Formula & Symmetry & Case & Method & Volume [Å³ per atom] & measured \\
\hline
A15 V$_{3}$Sb & Pm-3n, no. 223 & - & PBEsol & 14.4 & volume 14.71 Å³/atom (diffraction) \\
hexagonal close-packed yttrium & - & under 4.5 GPa pressure & PBEsol & 28.5 & Y (P63/mmc) at ambient pressure: volume 33.18 Å³/atom (diffraction) \\
stishovite (silica) & P4$_{2}$/mnm, no. 136 & - & PBEsol & 7.8 & volume 7.75 Å³/atom (diffraction) \\
cubic TiCuHg$_{2}$ & F-43m, no. 216 & - & r2SCAN & 17.5 & - \\
tetragonal ZrBe$_{2}$Si$_{2}$ & I4/mmm, no. 139 & - & r2SCAN & 13.5 & - \\
tetragonal Hf$_{2}$Cd & I4/mmm, no. 139 & - & LDA & 20.2 & - \\
tetragonal KAgTe & P4/nmm, no. 129 & - & r²SCAN+rVV10 & 29.7 & - \\
orthorhombic NaPdH$_{4}$ & Cmmm, no. 65 & - & r²SCAN+rVV10 & 9.9 & - \\
trigonal Sr$_{2}$Hg$_{2}$U$_{3}$O$_{12}$ & P-3m1, no. 164 & - & r2SCAN & 14.6 & - \\
NaInSe2 & R-3m & +2.4% biaxial strain in the (0001) plane & PBE & 26.1 & unstrained NaInSe2 (R-3m): volume 23.79 Å³/atom (diffraction) \\
Na2Ta2O5F2 & P21 & - & r2SCAN & 12.7 & - \\
tetragonal MgCdS$_{2}$ & P-4m2, no. 115 & - & LAK & 24.5 & - \\
cubic zinc sulfide & - & under 3 GPa pressure & Stillinger-Weber (force field) & 19.2 & ZnS (F-43m) at ambient pressure: volume 19.09 Å³/atom (diffraction) \\
TlInSe2 & R-3m & - & r²SCAN+rVV10 & 26.7 & TlInSe2 (I4/mcm): volume 27.90 Å³/atom (diffraction) \\
KCaOsO4 & P4/nmm & - & r2SCAN & 13.6 & - \\
hexagonal TiBeSi & P6$_{3}$/mmc, no. 194 & - & r2SCAN & 12.6 & - \\